Calculated properties

r2SCAN predicts that TiPd6Au2 in C2/m has an energy above hull (E_hull) of 23 meV/atom, an energy of cohesion of 4.36 eV/atom, a Fermi-level density of states of 0.41 per eV per atom, a band value of the electronic specific heat coefficient of 8.82 mJ/(mol K²), a theoretical density of 12.93 g cm⁻³ and an energy of formation including the spin-orbit interaction of -0.355 eV/atom. r2SCAN gives IrAl6Ge2 in P-62m an energy above hull (E_hull) of 72 meV/atom, an energy of cohesion of 4.32 eV/atom, a Fermi-level density of states of 0.16 per eV per atom, a band value of the electronic specific heat coefficient of 3.51 mJ/(mol K²), a theoretical density of 5.58 g cm⁻³ and an energy of formation including the spin-orbit interaction of -0.270 eV/atom. r2SCAN gives Ti5S8 in C2/m a vibrational entropy S_vib at T = 50 K of 16 J/(mol K), a vibrational entropy S_vib at T = 100 K of 74 J/(mol K), a vibrational entropy S_vib at T = 200 K of 212 J/(mol K), a vibrational entropy S_vib at T = 298 K of 320 J/(mol K), a vibrational entropy S_vib at T = 600 K of 532 J/(mol K) and a vibrational entropy S_vib at T = 1000 K of 694 J/(mol K). r2SCAN+U predicts that FeScIn2O6 in R3 has a vibrational entropy S_vib at T = 50 K of 9 J/(mol K), a vibrational entropy S_vib at T = 100 K of 41 J/(mol K), a vibrational entropy S_vib at T = 200 K of 119 J/(mol K), a vibrational entropy S_vib at T = 298 K of 190 J/(mol K), a vibrational entropy S_vib at T = 600 K of 342 J/(mol K) and a vibrational entropy S_vib at T = 1000 K of 464 J/(mol K). PBEsol+DMFT gives Heusler TiFe2Sn an electronic specific heat coefficient of 1.428 mJ/(mol K²). PET-MAD, harmonic, on a structure that the potential relaxed and DFT didn't gives Mo3As5 in C2/m an edge ratio ν_high/ν_low of the lowest-lying vibrational band gap predicted by an ML potential (1 for a gapless spectrum) of 1, a zero-point energy from a machine-learned potential of 33.7 meV/atom and a vibrational entropy at 298 K from a machine-learning potential of 245.6 J/(mol K). r2SCAN predicts that CuSn with Pt on 2 of 10 Cu sites has a ΔV/V on formation from the elements of -4.77 %, an energy of formation ΔEf of -0.190 eV/atom and an energy relative to competing phases of -0.0024 eV/atom. r2SCAN predicts that FeAl6 with Zn on 1 of 4 Fe sites and Sb on 2 of 24 Al sites (remark: it fails the test of stability) has a ΔV/V on formation from the elements of -3.14 %, an energy of formation ΔEf of 0.0184 eV/atom and an energy relative to competing phases of 0.1538 eV/atom. r2SCAN gives FrCaBO3 in P2_13 a heat capacity at constant volume (50 K) of 35.4 J/(mol K), a heat capacity at constant volume (100 K) of 62.4 J/(mol K), a heat capacity at constant volume (200 K) of 91.2 J/(mol K), a heat capacity at constant volume (298 K) of 107.4 J/(mol K), a heat capacity at constant volume (600 K) of 132.0 J/(mol K) and a heat capacity at constant volume (1000 K) of 142.2 J/(mol K). PBEsol+DMFT predicts that molybdenum (Mo) has an electronic specific heat coefficient of 1.529 mJ/(mol K²). In experiments on it, the Sommerfeld coefficient is 1.83 mJ/(mol K²). PBEsol+DMFT predicts that IrNiSi in F-43m has an electronic specific heat coefficient of 3.357 mJ/(mol K²). PBEsol+DMFT predicts that ScZrCo2 in Fm-3m has an electronic specific heat coefficient of 15.004 mJ/(mol K²). PBEsol+DMFT predicts that V3Ta2MoC6 in P4mm has an electronic specific heat coefficient of 15.31 mJ/(mol K²). r2SCAN predicts that Ta4Fe4Si7 in I4/mmm has a vibrational entropy S_vib at T = 50 K of 20 J/(mol K), a vibrational entropy S_vib at T = 100 K of 88 J/(mol K), a vibrational entropy S_vib at T = 200 K of 240 J/(mol K), a vibrational entropy S_vib at T = 298 K of 360 J/(mol K), a vibrational entropy S_vib at T = 600 K of 602 J/(mol K) and a vibrational entropy S_vib at T = 1000 K of 788 J/(mol K). PBEsol+DMFT gives Co3RuPd4Si4 in I-42m an electronic specific heat coefficient of 43.46 mJ/(mol K²). r2SCAN predicts that Sc4PdZn in P4/mmm has an energy above hull (E_hull) of 54 meV/atom, an energy of cohesion of 4.04 eV/atom, a Fermi-level density of states of 0.65 per eV per atom, a band value of the electronic specific heat coefficient of 9.24 mJ/(mol K²) and a theoretical density of 4.75 g cm⁻³. r2SCAN predicts that Sc4VRu5 in P4/mmm has an energy above hull (E_hull) of 11 meV/atom, an energy of cohesion of 5.77 eV/atom, a Fermi-level density of states of 0.51 per eV per atom, a band value of the electronic specific heat coefficient of 12.0 mJ/(mol K²) and a theoretical density of 7.81 g cm⁻³. r2SCAN predicts that a-Ni55Zr26N10W9 (remark: a learned potential made the glass) has a DOS(EF) of 0.67 per eV per atom and a bare Sommerfeld coefficient of 1.9 ×10⁻⁴ k_B/K per atom. r2SCAN predicts that SrPtAs in P6_3/mmc has an energy above hull (E_hull) of 15 meV/atom, an energy of cohesion of 4.60 eV/atom, a Fermi-level density of states of 0.63 per eV per atom, a band value of the electronic specific heat coefficient of 4.44 mJ/(mol K²), a theoretical density of 8.36 g cm⁻³ and an energy of formation including the spin-orbit interaction of -1.123 eV/atom. In the lab, it shows a Sommerfeld coefficient of 7.32 mJ/(mol K²). a learned potential, harmonic, at constant volume, without any electrons' part, on a structure that the potential relaxed and DFT didn't predicts that In32Sn7TeS32 in R3 has a harmonic vibrational heat capacity at T = 298 K using a machine-learning force field (MLFF) of 1663 J/(mol K). r2SCAN+U predicts that CaEuV2O6 in Pmn2_1 has an energy above hull (E_hull) of 0.0 meV/atom, a Fermi-level density of states of 0.41 per eV per atom, a band value of the electronic specific heat coefficient of 9.8 mJ/(mol K²) and a theoretical density of 5.83 g cm⁻³. r2SCAN+rVV10, harmonic, at constant volume gives Ca7Ge2S6 in R-3m a lattice specific heat at 298 K in the harmonic approximation (r2SCAN) of 345 J/(mol K). PBEsol+DMFT gives Co2Ni9As in P4/mmm an electronic specific heat coefficient of 247.9 mJ/(mol K²). PBEsol+DMFT gives a ZrIrPdAl(110) slab in F-43m (4.5-Å-thick slab) an electronic specific heat coefficient of 7.108 mJ/(mol K²). r2SCAN predicts that Ca3Ni8Zn in R3m has an energy above hull (E_hull) of 45 meV/atom, an energy of cohesion of 3.86 eV/atom, a Fermi-level density of states of 0.69 per eV per atom, a band value of the electronic specific heat coefficient of 19.4 mJ/(mol K²) and a theoretical density of 6.39 g cm⁻³. PBEsol+DMFT gives W2MoO6 in P-31m an electronic specific heat coefficient of 15.696 mJ/(mol K²). PBEsol gives Rh2As in Fm-3m a softest optical mode frequency at q = 0 (negative if unstable) of 223.6 1/cm, a mean coefficient of linear thermal expansion at T = 300 K of 7.772 ppm/K, an average Grüneisen parameter at 300 K of 1.994, a heat capacity Cp at 300 K of 71.25 J/(mol K) and a S at 298.15 K of 90.54 J/(mol K). r2SCAN gives CdZnSeS in R3m a vibrational entropy S_vib at T = 50 K of 23.6 J/(mol K), a vibrational entropy S_vib at T = 100 K of 57.6 J/(mol K), a vibrational entropy S_vib at T = 200 K of 111.6 J/(mol K), a vibrational entropy S_vib at T = 298 K of 148.0 J/(mol K), a vibrational entropy S_vib at T = 600 K of 215.2 J/(mol K) and a vibrational entropy S_vib at T = 1000 K of 266.0 J/(mol K). r2SCAN predicts that Pd12Te in P-1 has an energy above hull (E_hull) of 17 meV/atom, an energy of cohesion of 4.04 eV/atom, a Fermi-level density of states of 1.09 per eV per atom, a band value of the electronic specific heat coefficient of 33.3 mJ/(mol K²), a theoretical density of 11.59 g cm⁻³ and an energy of formation including the spin-orbit interaction of -0.076 eV/atom. r2SCAN gives Ca2CrPt4Ge3 in P-4m2 an energy above hull (E_hull) of 29 meV/atom, an energy of cohesion of 4.98 eV/atom, a Fermi-level density of states of 0.48 per eV per atom, a band value of the electronic specific heat coefficient of 11.4 mJ/(mol K²), a theoretical density of 10.12 g cm⁻³ and an energy of formation including the spin-orbit interaction of -0.764 eV/atom. r2SCAN predicts that Ba7Ta2Nb4O21 in R-3m has an energy above hull (E_hull) of 5 meV/atom, an energy of cohesion of 6.62 eV/atom, a Fermi-level density of states of 0.14 per eV per atom, a band value of the electronic specific heat coefficient of 10.9 mJ/(mol K²), a theoretical density of 6.98 g cm⁻³ and an energy of formation including the spin-orbit interaction of -3.220 eV/atom. PBEsol+DMFT gives Co4Pt5In in P4/mmm an electronic specific heat coefficient of 206.7 mJ/(mol K²).